Computed values

At the r2SCAN meta-GGA level, trigonal LaY2Rh3 (P-3m1) shows a bulk modulus B0 of 106 GPa.
At the r2SCAN+rVV10 level, monoclinic Au3In20MoSe32 (Cm) shows a bulk modulus B0 of 34 GPa.
At the PET-OMAD-S (machine-learned potential) level, tetragonal CsCd4As3 (P4/mmm) shows a bulk modulus B0 of 29 GPa.
According to PET-OMat-S (machine-learned potential), orthorhombic LaYNi2Au (Pmma) (2 + 2 superlattice) has a bulk modulus B0 of 79 GPa.
According to r2SCAN meta-GGA, orthorhombic Pr2AgSi3 (Imm2) has a bulk modulus B0 of 92 GPa.
At the r2SCAN+U level, CoSnTeO6 (P-31c) shows a bulk modulus B0 of 141 GPa.
At the r2SCAN meta-GGA level, tetragonal HfPt5Si (P4/mmm) shows a bulk modulus B0 of 241 GPa.
At the r2SCAN meta-GGA level, monoclinic PrRuSi2 (P2_1/m) shows a bulk modulus B0 of 131 GPa.
At the r2SCAN meta-GGA level, orthorhombic PrPdSn (Pnma) shows a bulk modulus B0 of 88 GPa.
At the r2SCAN meta-GGA level, W7Mo5 (C2/m) shows a bulk modulus B0 of 300 GPa.
At the DFT (PBEsol) level, Cu2SiS2Se (Imm2) shows a bulk modulus B0 of 87 GPa.
At the HISS level, C15 HfCr2 shows a bulk modulus B0 of 224 GPa.
According to HSE06 hybrid DFT, trigonal Sb2B2P3As (P3m1) has a bulk modulus B0 of 60 GPa.
According to DFT (PBEsol), Zr6FeMg5 (Immm) has a bulk modulus B0 of 66 GPa.
According to r2SCAN meta-GGA, tetragonal ordered Ta2.5Nb0.5W2 (P4/mmm) has a bulk modulus B0 of 238 GPa.
According to r2SCAN meta-GGA, monoclinic Ge(SeO3)2 (P2_1/c) has a bulk modulus B0 of 44 GPa.
Experiment gives NaF (Fm-3m) a bulk modulus of 51.4 GPa (4.2 K). According to r2SCAN+rVV10, B1 NaF has a bulk modulus B0 of 57 GPa.
At the DFT (PBEsol) level, tetragonal RbGaTe2 (I-42d) shows a bulk modulus B0 of 19 GPa.
At the r2SCAN meta-GGA level, Mg2Pt9Cu (P4/mmm) shows a bulk modulus B0 of 217 GPa.
At the r2SCAN meta-GGA level, rhombohedral Al3O3(PO4) (R3m) shows a bulk modulus B0 of 188 GPa.
According to DFT (PBEsol), orthorhombic SrFeAl2 (Cmcm) (remark: not the ground state) has a bulk modulus B0 of 51 GPa.
At the r2SCAN meta-GGA level, tetragonal LaRuAl5 (P4/mmm) shows a bulk modulus B0 of 90 GPa.
According to r2SCAN meta-GGA, monoclinic Ag4CdGe2S7 (Cc) has a bulk modulus B0 of 53 GPa.
Experimentally, SrMnO3 (4-layer polytype, P63/mmc) has a bulk modulus of 115.6 GPa (powder, synchrotron XRD in diamond anvil cell). According to r2SCAN+U, cubic SrMnO3 has a bulk modulus B0 of 189 GPa.
At the r2SCAN+rVV10 level, orthorhombic Ca2MnTe3 (Cmcm) shows a bulk modulus B0 of 31 GPa.
At the r2SCAN+U level, orthorhombic Fe2ScO2(BO3) (Pbam) shows a bulk modulus B0 of 162 GPa.
According to r2SCAN meta-GGA, monoclinic Ta5W (C2/m) has a bulk modulus B0 of 216 GPa.
According to r2SCAN meta-GGA, Sr2Pd3GaSi4 (P-4m2) has a bulk modulus B0 of 98 GPa.
At the PET-OMat-S (machine-learned potential) level, MgCd4S5 (Imm2) shows a bulk modulus B0 of 54 GPa.
At the r2SCAN+rVV10 level, monoclinic In(TeO3)Cl (P2_1/c) shows a bulk modulus B0 of 46 GPa.
At the SevenNet-l3i5 (machine-learned potential) level, hexagonal TaV2C3 (P-6m2) shows a bulk modulus B0 of 296 GPa.
At the r2SCAN meta-GGA level, monoclinic Mg3Rh2Zn4 (C2/m) shows a bulk modulus B0 of 103 GPa.